Computed values

## ZnGaAlO4 (Imma), Si at the Al position (Si_{Al}), in the growth that favours it most
r2SCAN with HSE06 band edges results
defect formation energy at the valence band maximum (q = +1): -2.81 eV
defect formation energy at the valence band maximum (q = 0): 2.25 eV

## Ra2NBr (R-3m)
r2SCAN+rVV10 results
number of 2p electrons per nitrogen atom in filled states: 4.8
occupied N 2p band center relative to the valence band maximum: -0.61 eV
number of 4p electrons per bromine atom in filled states: 5.8
occupied Br 4p band center relative to the valence band maximum: -4.25 eV

## Zr2ZnP (P21/m)
r2SCAN results
elastic tensor component C11: 266 GPa
elastic tensor component C12: 82.1 GPa
elastic tensor component C13: 68.2 GPa
elastic tensor component C22: 242 GPa
elastic tensor component C23: 109 GPa
elastic tensor component C33: 217 GPa

## CdMnH2F8 (C2/m)
HSE06 results
computed band gap: 5.05 eV

## Ti2NiAu (P4mm)
r2SCAN results
bulk modulus B0: 157 GPa

## a-GeSe9
r2SCAN+rVV10 results
remark: a learned potential made the glass
constant-volume specific heat (harmonic approximation, 500 K): 0.312 J/(g K)
constant-volume specific heat (harmonic approximation, 600 K): 0.314 J/(g K)

## LaZnPO (R-3m), at 600 K
r2SCAN results
single-grain lattice thermal conductivity κl (a axis, 100 nm grain): 3.4 W m-1 K-1
b-axis lattice thermal conductivity of a single 100 nm grain: 3.4 W m-1 K-1
phonon thermal conductivity in the c direction inside one 100 nm grain: 1.7 W m-1 K-1

## Ba2Ac2Mn4O11 (Cmmm)
r2SCAN+U results
number of 5f electrons per actinium atom in filled states: 0.4
occupied Ac 5f band center relative to the valence band maximum: -3.15 eV
number of 2p electrons per oxygen atom in filled states: 5.0
occupied O 2p band center relative to the valence band maximum: -3.07 eV

## Fe5Ni6Ga (Immm)
r2SCAN results
max. atomic moment: 3.02 Bohr magnetons
saturation magnetic polarisation Js: 1.56 T
absolute DOS spin polarization at EF: 48 %
magnetic energy difference ΔE = E_other − EFM (lowest-energy other order): 52 meV per magnetic atom

## U2Ta3Ge4 (Pnma)
r2SCAN results
magnitude of the U spin magnetic moment with spin-orbit coupling: 1.99 Bohr magnetons

## CdBe2Se3 (Fdd2), Se vacancy, site 16b at 0.0 0.26 0.14
DD-RSH-CAM results
remark: further charges may be stable
(0/2+) level relative to the valence band maximum: 1.78 eV
(0/2+) level's depth below the conduction band minimum: 2.07 eV
(−/0) level relative to the valence band maximum: 3.15 eV
(−/0) level's depth below the conduction band minimum: 0.70 eV
(2−/−) level relative to the valence band maximum: 3.57 eV
(2−/−) level's depth below the conduction band minimum: 0.28 eV

## SrScInBr6 (P-31c)
r2SCAN+rVV10 results
electron DOS effective mass: 4.2 m_e
effective conduction band density of states (300 K): 2.2e+20 cm^-3
energy difference between the first and second conduction bands: 0.02 eV
effective mass (holes): 0.70 m_e
DOS effective mass m*_DOS (holes): 0.67 m_e
Nv at room temperature: 1.4e+19 cm^-3

## Hg4SeS3 (Pmn21), vacant S site (Va_{S}), site 4b at 0.25 0.33 0.11, in the growth that favours it most
r2SCAN+rVV10 with HSE06 band edges results
remark: further charges may be stable
defect formation energy at the valence band maximum (q = +2): -0.25 eV
defect formation energy at the valence band maximum (q = +1): 0.05 eV
defect formation energy at the valence band maximum (q = 0): 0.35 eV

## cubic Laves phase ScNi2 (111) on 4H-CdBr2 (0001) [4H polytype], lattice match 2
r2SCAN+rVV10 results
remark: this method failed a lab check: work of separation
work of interfacial separation: 0.623 J/m²

## Mg6TiO8 (Fm-3m)
r2SCAN results
atomic volume: 10.0 A^3/atom

## double perovskite lanthanum zinc titanate, vanadium at the Zn position
HSE06 results
(2+/3+) level relative to the valence band maximum: 1.37 eV
(2+/3+) level's depth below the conduction band minimum: 3.32 eV
(+/2+) level relative to the valence band maximum: 2.25 eV
(+/2+) level's depth below the conduction band minimum: 2.44 eV
(0/+) level relative to the valence band maximum: 3.35 eV
(0/+) level's depth below the conduction band minimum: 1.33 eV

## TiAg (Pmma)
r2SCAN results
remark: without LO-TO splitting
highest optical phonon frequency at Γ: 220 cm^-1

## chalcopyrite CuGaTe2 (I-42d)
r2SCAN+rVV10 results
occupied Te 5s band center relative to the valence band maximum: -11.91 eV
number of 5p electrons per tellurium atom in filled states: 4.4
occupied Te 5p band center relative to the valence band maximum: -3.45 eV

## zinc oxide (ZnO), complex of S at the O position and Cu at the Zn position (S_{O}–Cu_{Zn})
HSE06 results
remark: Cu_Zn–S_O(+4) may not be converged; Cu_Zn–S_O can rearrange into a lower defect; shallow levels aren't counted
max. stable charge state: 4 e

## CaAu2SnS4 (I222)
r2SCAN with spin–orbit coupling results
intrinsic σ/τ along the a axis at 900 K: 0.0010 ×10¹⁸ per Ω m s
b-axis electrical conductivity per relaxation time σ/τ of the undoped material at 900 K: 0.0015 ×10¹⁸ per Ω m s
intrinsic c-axis conductivity normalised by the relaxation time τ at 900 K: 0.00087 ×10¹⁸ per Ω m s

## NaGdPd2F8 (I422)
HSE06 results
computed band gap: 3.35 eV

## AgBS2 (R3c), Ag interstitial (Ag_{i})
HSE06 results
remark: further charges may be stable
(−/+) level relative to the valence band maximum: 2.14 eV
(−/+) level's depth below the conduction band minimum: 0.89 eV

## KFeMo2O8 (P-3m1)
r2SCAN with spin–orbit coupling results
magnetocrystalline anisotropy constant: 0.029 MJ/m³
magneto-crystalline anisotropy energy E_MCA: 0.036 meV per magnetic atom

## NaScAg2Cl6 (R3), at 1.5 GPa
r2SCAN results
remark: doubtful: two programs disagree under PBEsol
harmonic average of the effective mass of holes over crystal directions: 3.157 m_e

## Ce4US10 (I4/m)
r2SCAN results
energy above hull (E_hull): 39 meV per atom
cohesive energy of the solid: 5.38 eV atom⁻¹
ρ: 5.30 g/cm³
formation energy with SOC: -1.994 eV atom⁻¹

## lutetium pyrosilicate (Lu2Si2O7) (C2/m), Si interstitial (Si_{i}), in the growth that favours it most
r2SCAN with HSE06 band edges results
remark: further charges may be stable
midgap formation energy: 3.45 eV

## Rb2Ag2SeS (Amm2)
HSE06 results
computed band gap: 2.62 eV

## calcium pyrovanadate (Ca2V2O7) (C2/m)
evGW0@r2SCAN results
computed band gap: 6.18 eV
observed: Ca2V2O7 (P-1): band gap = 2.67 eV (powder, UV-visible absorption edge)

## C14H20CoSi2 (P21)
r2SCAN+rVV10 results
saturation magnetic polarisation Js: 0.034 T

## Li4CoFeO6 (P1)
r2SCAN+U shifted to the HSE06 gap results
refractive index extrapolated to infinite wavelength: 2.43
electronic part of the relative permittivity (εel): 5.91
n(589 nm): 2.78
Δn (long-wavelength limit): 0.444
double refraction for 589 nm light: 0.617
direct optical absorption onset E_onset at 1 μm⁻¹: 2.13 eV

## Pt2Ge (Pnma)
r2SCAN results
density of states at the Fermi level: 0.22 per eV per atom

## Y2Pd4Al3 (Cmce)
r2SCAN results
ε1 at 633 nm: -5.9
imaginary dielectric function ε2(633 nm): 15